Calculated properties

## tetragonal Mn2O(SO4) in I41/amd
r²SCAN+U+rVV10 results
theoretical minimum direct band gap: 3.20 eV

## tetragonal LiGeBO4 in I-4
HSE06 results
theoretical minimum direct band gap: 7.08 eV

## ReTeCl in P-1
HSE06 results
theoretical minimum direct band gap: 1.70 eV

## double perovskite Ba2MgMoO6
HSE06 results
theoretical minimum direct band gap: 3.62 eV
density ρ: 6.19 g/cc
experimental value: band gap = 2.7 eV (powder, diffuse reflectance)

## BaTiO3 in P63mc
r²SCAN results
theoretical minimum direct band gap: 2.55 eV
experimental value: BaTiO3 (tetragonal, P4mm): smallest direct gap = 3.13 eV (single crystal, 298 K, from k^2 extrapolation, optical absorption edge)

## orthorhombic Y2Se3 (yttrium sesquiselenide) in Fddd
HSE06 results
theoretical minimum direct band gap: 2.11 eV

## CsScW2O8 in P-3m1
r²SCAN results
theoretical minimum direct band gap: 4.69 eV

## orthorhombic Tl2HgO2 in Pbam
HSE06 results
theoretical minimum direct band gap: 1.21 eV

## tetragonal Cs2NiI4 in P4/mmm
HSE06 results
theoretical minimum direct band gap: 2.52 eV

## orthorhombic KH2SI in Pmma
r²SCAN+rVV10 results
theoretical minimum direct band gap: 4.40 eV

## Cu3TeSe3Cl in R3m
HSE06 results
theoretical minimum direct band gap: 1.69 eV

## hexagonal FeWN2 in P63/mmc
HSE06 results
theoretical minimum direct band gap: 1.53 eV

## orthorhombic PaO2Cl in Cmcm
HSE06 results
theoretical minimum direct band gap: 4.41 eV

## Na3Y3Te2Se4 in R3m
r²SCAN results
theoretical minimum direct band gap: 2.40 eV

## monoclinic AgAl3Te5 in Cm
HSE06 results
theoretical minimum direct band gap: 1.41 eV
density ρ: 4.76 g/cc
E_hull (compound itself excluded from the hull): 45 meV atom⁻¹

## triclinic KSeCN (potassium selenocyanate) in P-1
HSE06 results
theoretical minimum direct band gap: 5.09 eV